{"compound": "Pm2SnI2", "space_group": "R-3m, No. 166", "method": "optB86b-vdW", "mean atomic volume [A^3/atom]": 36}
{"compound": "delafossite AgInO2", "space_group": "R-3m", "system": "at 16 GPa", "method": "PBE", "mean atomic volume [A^3/atom]": 14, "experiment": "AgInO2 (R-3m) at ambient pressure: volume 14.63 Å³/atom (diffraction)"}
{"compound": "Ta4NbMo3C6", "space_group": "Pm, No. 6", "method": "r2SCAN", "mean atomic volume [A^3/atom]": 12}
{"compound": "HfNbZr2S8", "space_group": "C222, No. 21", "method": "GFN1-xTB (tight binding)", "mean atomic volume [A^3/atom]": 22}
{"compound": "wurtzite cadmium sulfide", "system": "(0001) in-plane biaxial strain of +1%", "method": "PBEsol", "mean atomic volume [A^3/atom]": 25, "experiment": "unstrained CdS (P63mc): volume 25.12 Å³/atom (diffraction)"}
{"compound": "UCoC2", "space_group": "P4/nmm", "method": "r2SCAN", "mean atomic volume [A^3/atom]": 11}
{"compound": "Sr3(CN2)F4", "space_group": "Cmmm, No. 65", "method": "r2SCAN", "mean atomic volume [A^3/atom]": 16}
{"compound": "WMo2O6", "space_group": "P-31m", "method": "r2SCAN", "mean atomic volume [A^3/atom]": 11}
{"compound": "MnIn2", "space_group": "P4/mmm, No. 123", "method": "r2SCAN", "mean atomic volume [A^3/atom]": 23}
{"compound": "Mg3Co2O6", "space_group": "C2/m, No. 12", "system": "nonmagnetic calculation", "method": "r2SCAN", "mean atomic volume [A^3/atom]": 10}
{"compound": "BiSb3I12", "space_group": "R3, No. 146", "method": "PET-OMat-S+D3(BJ) (machine-learned potential)", "mean atomic volume [A^3/atom]": 41}
{"compound": "CsNiF6", "space_group": "R-3", "method": "r²SCAN+U", "mean atomic volume [A^3/atom]": 16}
{"compound": "Hg2ThOF6", "space_group": "Fd-3m", "method": "r2SCAN", "mean atomic volume [A^3/atom]": 15}
{"compound": "ordered HfSi0.75Ge0.25S", "space_group": "I-42m, No. 121", "method": "LDA", "mean atomic volume [A^3/atom]": 16}
{"compound": "TlLuO2", "space_group": "R-3m, No. 166", "method": "HSE06+D3", "mean atomic volume [A^3/atom]": 16}
{"compound": "zinc-blende ZnS", "space_group": "F-43m, No. 216", "method": "PBE", "mean atomic volume [A^3/atom]": 20, "experiment": "volume 19.09 Å³/atom (diffraction)"}